Computed values

PET-OMat-S (machine-learned potential) run on kyawthuite (BiSbO4) (space group C2/c), +2% biaxial strain in the (001) plane, other dimensions held finished: E(ε) − E(0) = 8.464 meV per atom, average in-plane stress (σxx + σyy)/2 (tensile > 0) = 4.616 GPa
PET-MAD, anharmonic (SCPH), on a structure that the potential relaxed and DFT didn't run on CaWO4 (space group I4_1/a, No. 88), temperature: 300 finished: static frequency of the softest supercell mode at 300 K from SCPH with an MLIP = 53 cm-1, SCPH static frequency of the lowest cell-doubling phonon at 300 K with an MLIP = 53 cm-1, degree of anharmonicity σ at 300 K from SCPH with a machine-learning potential = 0.20, SCPH phonon free energy at 300 K using a machine learning interatomic potential = 38.0 meV per atom, minimum T with no imaginary phonon modes (SCPH + MLIP) = 0.0 K
HSE06 run on PbF4 (space group I4/mmm, No. 139) finished: net magnetization = 0.0 μB/atom
r2SCAN run on LuZnGaO4 (space group P2/m, No. 10) finished: volume per atom = 12 Å3/atom
r2SCAN run on CsNaH2 (space group P4/nmm, No. 129) finished: density = 2.91 g/cc, energy relative to the most stable decomposition products = 2 meV per atom, E_coh = 1.88 eV per atom
r2SCAN run on CdZnO2 (space group P3m1, No. 156), +4.5% [0001]/[1-100] shear strain finished: calculated lowest direct bandgap = 0.232 eV
PBEsol run on KTlO2 (space group R-3m, No. 166) finished: volume per atom = 16 Å3/atom
r2SCAN+rVV10 run on wolframite-type InVO4 finished: volume per atom = 11 Å3/atom [observed: InVO4 (Cmcm): volume = 13.53 Å³/atom (diffraction)]
r2SCAN, for the best-conducting or the mean polarisation run on layered perovskite Sr2MoO4 (space group I4/mmm, No. 139) finished: lowest plasmon resonance energy (max-conductivity or avg. polarization) = 0.97 eV
r2SCAN+U run on NiCoGeO4 (space group Imma, No. 74) finished: density = 5.85 g/cc
r2SCAN run on Ba3Mg2Cd4Zn6 (space group I4/mmm, No. 139) finished: net magnetization = 0.0 μB/atom
vdW-DF-cx run on AlNbN2Br2 (space group Pm, No. 6) finished: formation energy = -1.2 eV per atom
r2SCAN+rVV10 run on InI2F (space group P6_3/mmc, No. 194) finished: main component Vzz of the iodine EFG tensor = 86.06 10²¹ V/m², I quadrupolar asymmetry parameter ηQ = 0.00, highest ν_NQR(¹²⁷I) = 429.5 MHz
r2SCAN run on SrBeF4 (space group I41/amd) finished: formation energy = -3.9 eV per atom
r2SCAN run on PdAg2Ga6 (space group P-3m1, No. 164) finished: calculated VBM–CBM gap = 0.0 eV
vdW-DF-cx run on gamma-TiAl, under an applied pressure of 20 GPa finished: in-plane ρλ product = 7.165 10⁻¹⁶ Ω m², (ρλ)_c = 9.261 10⁻¹⁶ Ω m²